## PtRh₁₁CrMo₃ [Amm2]
PBEsol results
average volume per atom: 14 Å^3/atom

## beta-lutetium pyrosilicate, at 1.5 GPa
HSE06 results
average volume per atom: 12 Å^3/atom
measured: Lu2Si2O7 (C2/m) at ambient pressure: volume = 12.51 Å³/atom (293 K, diffraction)

## TiMnO₄ [I4̄m2]
r2SCAN+U results
average volume per atom: 11 Å^3/atom

## TlGeSe3 [Cc]
r²SCAN results
average volume per atom: 32 Å^3/atom